We ran r2SCAN on LaAu<sub>2</sub>GaGe (space group P4/nmm, No. 129) and found that its mean atomic volume is 20.8 Å^3/atom.
We ran HSE06 on Bi<sub>2</sub>Mg<sub>4</sub>O<sub>9</sub> (space group P3c1, No. 158) and found that its mean atomic volume is 11.4 Å^3/atom.
We ran r2SCAN+U on Mn<sub>3</sub>VO<sub>8</sub> (space group Cmc2<sub>1</sub>, No. 36) and found that its mean atomic volume is 10.2 Å^3/atom.
We ran r2SCAN on FeNiPd2P2 (space group P-4m2) and found that its mean atomic volume is 12.6 Å^3/atom.
We ran r2SCAN on Ag<sub>6</sub>NbF<sub>12</sub> (space group R-3, No. 148) and found that its mean atomic volume is 15.8 Å^3/atom.
When TaPd<sub>2</sub>Ni (space group P4/mmm, No. 123) (-1.2% biaxial strain in the (001) plane) is calculated with PBEsol, the mean atomic volume is 13.9 Å^3/atom.
In the lab, unstrained ScBiO3 (C2) shows a volume of 13.73 Å³/atom (diffraction). We ran PBEsol on ScBiO<sub>3</sub> (space group Cc, No. 9) (+1.5% uniaxial strain along [001]) and found that its mean atomic volume is 13.6 Å^3/atom.
When ScLiAlSn (space group Pmmm) is calculated with r2SCAN, the mean atomic volume is 19.1 Å^3/atom.